First-principles data

crystal, space group, case, theory, result, experiment
Li2IrF, P6_3/mmc, -, optB86b-vdW, density 8.81 g/cm³; energy above competing phases 55 meV/atom; states at Fermi level 0.39 per eV per atom, -
K2Hg3Se4, C222, -, HSE06 hybrid DFT, net magnetic moment 0.00 μB/atom, -
CuVO3, R3c, -, r2SCAN meta-GGA, density 5.45 g/cm³; energy above competing phases 62 meV/atom; cohesive energy 5.27 eV/atom, -
AgCuAl, F-43m, -, r2SCAN meta-GGA, "elastic constant C44 7.52 GPa; Drude plasma energy (mean over directions) 9.317 eV; resistivity times mean free path, ρλ (mean over directions) 7.046 10⁻¹⁶ Ω m²; Poisson's ratio (Hill average) 0.455; longitudinal speed of sound in a polycrystal 4.078 km/s; transverse speed of sound in a polycrystal 1.177 km/s", -
LaSeF, P6_3/mmc, -, r2SCAN meta-GGA, net magnetic moment 0.00 μB/atom, -
NaLu3MnF12, P3, -, r2SCAN meta-GGA, volume 11.9 Å³/atom, -
hexagonal KW3O9, P6/mmm, -, r²SCAN+rVV10, formation energy -2.38 eV/atom, -
2H-ZnS, -, +3% biaxial (0001) strain at constant perpendicular cell length, PBEsol+D3(BJ), mean electron effective mass 0.17 m_e, unstrained ZnS (P63mc): electron mass 0.28 m_e (experimental value quoted from Madelung's 1992 compilation)
α-Sn, -, -2% strain applied along the [111] axis, PET-OMat-S (machine-learned potential), volume 36.4 Å³/atom, unstrained Sn (Fd-3m): volume 34.19 Å³/atom (diffraction)
CrZn, Pm-3m, -, DFT (PBE), density 6.81 g/cm³; energy above competing phases 222 meV/atom; cohesive energy 2.39 eV/atom; states at Fermi level 0.80 per eV per atom, -
MnP-type PdGe, Pnma, "(010) face, 3.6 Å thick layer", DFT (PBEsol), density of states within about 0.4 eV of the Fermi level 0.557 states/eV per atom, -
Na2ICl, P3m1, -, r2SCAN meta-GGA, volume 27.9 Å³/atom, -